First-principles data

Task: estimate the PBEsol result for Al substituting for In in Na5InS4 (P21/m) (1 in 4).
Answer: calculated maximum bandgap in the neighbourhood of the Fermi energy 2.115 eV and calculated electronic gap between occupied and empty levels 2.115 eV

Task: estimate the HSE06 result for a neutral magnesium vacancy in monoclinic magnesium lead tin telluride MgPb2SnTe4 (P2/m) (simulation box of 32 atoms).
Answer: calculated maximum bandgap in the neighbourhood of the Fermi energy 0.492 eV and calculated electronic gap between occupied and empty levels 0.000 eV

Q: What does r2SCAN give for a neutral hydrogen interstitial in rhombohedral rubidium potassium lead iodide RbKPb2I6 (R3) (simulation box of 30 atoms)?
A: The calculated maximum bandgap in the neighbourhood of the Fermi energy is 2.227 eV and the calculated electronic gap between occupied and empty levels is 0.000 eV.

When undoped SnO2 (P42/mnm) is measured, the optical gap is 3.63 eV (powder, diffuse reflectance).
Q: What does BEEF-vdW give for ruthenium replacing tin in rutile tin dioxide (sublattice concentration 1/8)?
A: The calculated maximum bandgap in the neighbourhood of the Fermi energy is 0.549 eV and the calculated electronic gap between occupied and empty levels is 0.549 eV.

Q: What does DD-RSH-CAM give for Fe substituting for V in Li3VOF5 (P1) (1 in 4) (remark: doubtful)?
A: The calculated maximum bandgap in the neighbourhood of the Fermi energy is 7.572 eV.

Experimentally, Bi2Te2Se (R-3m) has a band gap of 0.3 eV (n-type).
Task: estimate the HSE06 result for rhenium replacing bismuth in kawazulite (Bi2Te2Se) (sublattice concentration 1/14) (remark: doubtful: the k-mesh, or the interpolation on it, may be too coarse).
Answer: calculated maximum bandgap in the neighbourhood of the Fermi energy 0.334 eV

Q: What does DSH give for a neutral oxygen interstitial in orthorhombic ordered In0.875Al0.125P (Fmm2) (simulation box of 32 atoms)?
A: The calculated maximum bandgap in the neighbourhood of the Fermi energy is 1.833 eV and the calculated electronic gap between occupied and empty levels is 1.833 eV.

Experimentally, undoped Pb3O4 (red lead, P42/mbc) has a band gap of 2.14 eV.
Q: What does LDA give for rhodium replacing lead (6-fold site) in red lead (Pb3O4) (sublattice concentration 1/12)?
A: The calculated maximum bandgap in the neighbourhood of the Fermi energy is 0.536 eV and the calculated electronic gap between occupied and empty levels is 0.000 eV.

Q: What does HISS give for sulfur replacing oxygen in triclinic Hg2OCl (P-1) (sublattice concentration 1/8)?
A: The calculated maximum bandgap in the neighbourhood of the Fermi energy is 3.190 eV and the calculated electronic gap between occupied and empty levels is 3.190 eV.

Q: What does HSE06 give for a neutral O vacancy (next to 1 Cu and 2 Si) in CuGaSi2O6 (R3) (40-atom cell)?
A: The calculated maximum bandgap in the neighbourhood of the Fermi energy is 2.673 eV and the calculated electronic gap between occupied and empty levels is 2.673 eV.

Task: estimate the HSE06 result for cubic tin fluoride SnF3 (Fm-3m).
Answer: calculated maximum bandgap in the neighbourhood of the Fermi energy 3.876 eV and calculated electronic gap between occupied and empty levels 3.876 eV

Task: estimate the PBEsol result for chlorine replacing tellurium (next to 3 Au, 1 Sb and 2 Sn) in monoclinic AuSnSbTe3 (P2_1/m) (sublattice concentration 1/12).
Answer: calculated maximum bandgap in the neighbourhood of the Fermi energy 0.258 eV and calculated electronic gap between occupied and empty levels 0.000 eV

When MgO2 (Pa-3) is measured, the optical gap is 4.41 eV (nanostructure, UV-Vis absorption).
Q: What does r2SCAN+rVV10 give for cubic magnesium peroxide?
A: The calculated maximum bandgap in the neighbourhood of the Fermi energy is 4.686 eV and the calculated electronic gap between occupied and empty levels is 4.686 eV.

Q: What does HISS+SOC give for selenium replacing tellurium (site 2 of 4) in monoclinic Cd3Hg3S2Te4 (Pm) (sublattice concentration 1/8)?
A: The calculated maximum bandgap in the neighbourhood of the Fermi energy is 0.351 eV and the calculated electronic gap between occupied and empty levels is 0.351 eV.

Task: estimate the HSE06 result for Al substituting for Sn in CdSnPSb (I212121) (1 in 8).
Answer: calculated maximum bandgap in the neighbourhood of the Fermi energy 0.343 eV and calculated electronic gap between occupied and empty levels 0.000 eV

When undoped Al2SiO5 (Pnma) is measured, the band gap is 9.1 eV (single crystal, XPS valence edge plus core-level electron energy loss onset).
Task: estimate the PBEsol result for Cr substituting for Al (6-fold site) in sillimanite (Al2SiO5) (Pnma) (1 in 8).
Answer: calculated maximum bandgap in the neighbourhood of the Fermi energy 2.058 eV and calculated electronic gap between occupied and empty levels 2.058 eV

Task: estimate the DD-RSH-CAM result for trigonal Na3Ba3SbBi2 (P31m).
Answer: calculated maximum bandgap in the neighbourhood of the Fermi energy 1.167 eV and calculated electronic gap between occupied and empty levels 1.167 eV

Experiment gives undoped YInO3 (P63cm) a band gap of 3.8 eV (powder, diffuse reflectance edge).
Q: What does WC give for silicon replacing oxygen (site 3 of 4) in h-yttrium indium oxide (sublattice concentration 1/18)?
A: The calculated maximum bandgap in the neighbourhood of the Fermi energy is 1.472 eV and the calculated electronic gap between occupied and empty levels is 0.196 eV.

Q: What does LDA give for a neutral Te vacancy (site 3 of 3) in Ga8Te3Se4S (Pm) (32-atom cell)?
A: The calculated maximum bandgap in the neighbourhood of the Fermi energy is 0.283 eV and the calculated electronic gap between occupied and empty levels is 0.283 eV.

Task: estimate the LDA result for SrCa5Se6 (C2/m).
Answer: calculated maximum bandgap in the neighbourhood of the Fermi energy 1.911 eV and calculated electronic gap between occupied and empty levels 1.911 eV

Task: estimate the HSE06 result for neutral antisite arsenic on the gallium sublattice (site 2 of 3) in triclinic indium gallium aluminum arsenide In3Ga3AlAs7 (P1) (simulation box of 28 atoms).
Answer: calculated maximum bandgap in the neighbourhood of the Fermi energy 0.240 eV and calculated electronic gap between occupied and empty levels 0.240 eV

Measurements on undoped Cu2ZnGeS4 (stannite, I-42m) find a band gap of 2.25 eV (300 K, direct).
Task: estimate the HSE06 result for nickel replacing zinc in stannite copper zinc germanium sulfide (sublattice concentration 1/4).
Answer: calculated maximum bandgap in the neighbourhood of the Fermi energy 1.080 eV, calculated electronic gap between occupied and empty levels 0.000 eV and highest spin magnetic moment among all atomic sites 1.223 μ_B

Task: estimate the r2SCAN result for a neutral yttrium vacancy in rhombohedral yttrium lutetium scandium oxide YLuSc2O6 (R3) (simulation box of 40 atoms).
Answer: calculated maximum bandgap in the neighbourhood of the Fermi energy 4.216 eV and calculated electronic gap between occupied and empty levels 0.502 eV

Task: estimate the PBE0 result for rhombohedral silver lead manganese chloride Ag2PbMnCl6 (R-3).
Answer: calculated maximum bandgap in the neighbourhood of the Fermi energy 4.876 eV, calculated electronic gap between occupied and empty levels 4.876 eV and highest spin magnetic moment among all atomic sites 4.578 μ_B